crystal & space group & system & observed & method & remark & result \\
\hline
VNbC & P3m1, No. 156 & neutral niobium-site vacancy (site 1 of 3), 36-atom simulation cell & - & LDA & - & density of states within about 0.4 eV of the Fermi level 0.691 states/eV per atom \\
Cs2NpF8 & I4/mmm & - & - & r²SCAN & - & distance to the next valence band of its spin 1.36 eV; distance to the valence top of the other spin 1.45 eV \\
C9H8BrNO & P-1 & at 6 GPa & - & HSE06+D3(BJ) & - & computed smallest direct gap 3.840 eV \\
amorphous Zr50N40Ta10 & - & - & - & r²SCAN & a learned potential made the glass; some cells are partly ordered; this method failed its lab check & total thermal conductivity (600 K) 5.87 W/(m K) \\
C$_{4}$H$_{6}$ClN$_{3}$Zn & P2$_{1}$/c, No. 14 & - & - & r²SCAN+rVV10 & - & vibrational free energy (50 K) 195 meV/atom; vibrational free energy (100 K) 193 meV/atom; vibrational free energy (200 K) 186 meV/atom; vibrational free energy (298 K) 175 meV/atom; vibrational free energy (600 K) 119 meV/atom; vibrational free energy (1000 K) 7 meV/atom \\
MnP-type PtGe & Pnma, No. 62 & - & volume = 16.08 Å³/atom (diffraction) & r²SCAN & - & volume 16.4 Å³/atom \\
AlLa$_{3}$C & Pm$\bar{3}$m, No. 221 & - & - & r²SCAN & - & shear modulus 37.1 GPa; Young's modulus 91.7 GPa; Poisson ratio 0.24; density 5.32 g/cm³; hydrostatic bulk modulus 58.0 GPa; universal anisotropy index 0.01 \\
Sr2CaCu4O8 & Cmmm & - & - & r²SCAN & - & width of hyperbolic range 0.64 eV; mean interband ε2 from 800 to 2500 nm 4.9 \\
CrTl$_{2}$Br$_{4}$ & I4/mmm, No. 139 & - & - & r²SCAN+U+rVV10 & - & sizes of spin moments (with spin-orbit coupling, Cr) 3.63 μB; net spin moment (with spin-orbit coupling) 4.00 μB per formula unit \\
La8RuAg2N & P-1 & - & - & r²SCAN & - & electrons per atom (filled shells, Ag 4d) 9.7; band centre from the Fermi level (filled shells, Ag 4d) -5.21 eV; electrons per atom (filled shells, N 2p) 3.9; band centre from the Fermi level (filled shells, N 2p) -3.23 eV \\
Al$_{6}$Fe$_{6}$Nb & Immm, No. 71 & - & - & r²SCAN & - & field gradient Vzz (Nb) -1.89 ×10²¹ V/m²; field gradient's asymmetry (Nb) 0.74; quadrupole coupling size (Nb) 14.6 MHz; highest NQR line (Nb) 2.33 MHz \\
GdK$_{3}$As$_{2}$S$_{8}$ & C2/c, No. 15 & - & - & r²SCAN+rVV10 shifted to the HSE06 gap & - & refractive index at long wavelengths 2.12; electronic permittivity 4.49; refractive index at 589 nm 2.22; birefringence at long wavelengths 0.102; birefringence at 589 nm 0.135; Abbe number 15 \\
Sc$_{5}$Te$_{4}$Se$_{4}$(001) surface & P2/m, No. 10 & - & - & r²SCAN+rVV10 & - & work function 6.44 eV \\
Pd$_{6}$As & P4/mmm, No. 123 & - & - & r²SCAN & - & field gradient Vzz (As) 1.26 ×10²¹ V/m²; field gradient's asymmetry (As) 0.00; quadrupole coupling size (As) 9.45 MHz; highest NQR line (As) 4.73 MHz \\
ordered CuIn$_{0.5}$Al$_{0.5}$Te$_{2}$ & I$\bar{4}$2m, No. 121 & - & - & r²SCAN+rVV10 & - & gap slope with pressure 44.7 meV/GPa; computed gap slope with log volume -2.49 eV; computed least direct gap slope with log volume -3.47 eV; hydrostatic bulk modulus 55.8 GPa \\
K$_{3}$O$_{4}$Cl & Immm, No. 71 & - & - & r²SCAN & - & effective density of valence states at 300 K 2.6e+20 per cm³; distance to the next valence band of its spin 0.12 eV; distance to the valence top of the other spin 0.56 eV \\